DFT results

According to r²SCAN+rVV10, MgHg3S4 (I-42m) has a density of 6.33 g/cm³, an energy above competing phases of 53 meV/atom and a cohesive energy of 2.60 eV/atom.
According to r²SCAN, Ba3V2O8 (R-3m) has a density of 5.16 g/cm³, an energy above competing phases of -141 meV/atom and a cohesive energy of 6.07 eV/atom. In experiments on it, the density is 5.14 g/cm³.
According to r²SCAN, Hf2V2C3N (Pmmm) has a density of 9.791 g/cm³, a mean distance to the nearest neighbour of 2.150 Å, a lattice constant a of 3.157 Å, a lattice constant b of 4.328 Å, a lattice constant c of 6.316 Å and a mean distance from the V site to its 6 nearest neighbours of 2.214 Å.
At the r²SCAN level, Cu3NbO4 (I-42m) shows a density of 5.84 g/cm³, an energy above competing phases of 203 meV/atom and a cohesive energy of 5.02 eV/atom.
At the r²SCAN level, NaZnP (P4/nmm) shows a density of 3.572 g/cm³, a mean distance to the nearest neighbour of 2.639 Å, a lattice constant a of 4.028 Å, a lattice constant c of 6.838 Å and a mean distance from the Zn site to its 4 nearest neighbours of 2.482 Å. Experimentally, it has a = 4.066 Å.
According to r²SCAN+rVV10, non-crystalline Sn24.9Ga7.4In2.8O65 (remark: a learned potential made the glass) has a density of 6.41 g/cm³.
At the r²SCAN level, NiAs-type IrSn (P63/mmc) shows a density of 13.30 g/cm³, an energy above competing phases of -20 meV/atom, a cohesive energy of 5.45 eV/atom and a states at Fermi level of 0.37 per eV per atom.
At the r²SCAN+rVV10 level, non-crystalline Zr30.3Hf3O66.7 (remark: a learned potential made the glass) shows a density of 5.95 g/cm³.
According to r²SCAN+rVV10, non-crystalline Ta–Hf–Si–O (23.5 at.% Ta, 3.8 at.% Hf, 2.1 at.% Si and 70.6 at.% O) (remark: a learned potential made the glass) has a density of 7.43 g/cm³.
At the r²SCAN+rVV10 level, non-crystalline Si–Al–B–O (21.4 at.% Si, 9.6 at.% Al, 4.6 at.% B and 64.3 at.% O) (remark: a learned potential made the glass) shows a density of 2.331 g/cm³, a Young's modulus of 70.974 GPa, a mean coordination of the cations of 3.920, a mean bond length of 1.636 Å and a formation energy of -2.946 eV/atom.
At the r²SCAN+rVV10 level, non-crystalline GeTeSeS (atomic ratio Ge:Te:Se:S = 37:30:14:19) (remark: a learned potential made the glass) shows a density of 4.48 g/cm³.
According to r²SCAN+D3(BJ), Y2In2Se5S (Cm) has a density of 4.926 g/cm³, a mean distance to the nearest neighbour of 2.636 Å, a lattice constant a of 20.46 Å, a lattice constant b of 4.115 Å, a lattice constant c of 7.123 Å and a β of the conventional cell of 110.3 °.
According to r²SCAN, Ti3BO (Cmcm) has a density of 4.94 g/cm³, an energy above competing phases of 18 meV/atom, a cohesive energy of 6.15 eV/atom and a states at Fermi level of 0.62 per eV per atom.
At the r²SCAN+rVV10 level, amorphous Ge14Te36S25Se25 (remark: a learned potential made the glass) shows a density of 4.43 g/cm³.
According to r²SCAN, Sr6Ge (P21/m) has a density of 3.02 g/cm³, a cohesive energy of 2.36 eV/atom and a states at Fermi level of 0.36 per eV per atom.
According to r²SCAN+rVV10, Tl2BaO2 (R-3m) has a density of 8.63 g/cm³, an energy above competing phases of 28 meV/atom and a cohesive energy of 4.08 eV/atom.
According to r²SCAN, Ti2SnN (P63/mmc) has a density of 6.55 g/cm³, an energy above competing phases of 9 meV/atom, a cohesive energy of 5.51 eV/atom and a states at Fermi level of 0.72 per eV per atom.
According to r²SCAN, TlAlW2O8 (P-3m1) has a density of 6.07 g/cm³, an energy above competing phases of 18 meV/atom and a cohesive energy of 6.06 eV/atom.
At the optB86b-vdW level, Bi8Se3 (R-3m) shows a density of 8.93 g/cm³ and a states at Fermi level of 0.09 per eV per atom.
According to r²SCAN+rVV10, InSbSe (P21/m) has a density of 5.97 g/cm³, an energy above competing phases of -9 meV/atom and a cohesive energy of 3.16 eV/atom.
According to r²SCAN, Ta3C (R-3c) has a density of 15.24 g/cm³, an energy above competing phases of 184 meV/atom, a cohesive energy of 8.21 eV/atom and a states at Fermi level of 1.02 per eV per atom.
At the r²SCAN level, NaPd3Se4 (Pm-3n) shows a density of 6.49 g/cm³, an energy above competing phases of 112 meV/atom, a cohesive energy of 3.38 eV/atom and a states at Fermi level of 0.57 per eV per atom.
According to r²SCAN, Cu2Al3 (P-3m1) has a density of 4.75 g/cm³, an energy above competing phases of 29 meV/atom, a cohesive energy of 3.91 eV/atom and a states at Fermi level of 0.19 per eV per atom.
According to r²SCAN, a-CoFeP (atomic ratio Co:Fe:P = 73:5:22) (remark: a learned potential made the glass) has a density of 7.975 g/cm³, a mean coordination of 11.885, a mean bond length of 2.481 Å and a formation energy of -0.131 eV/atom.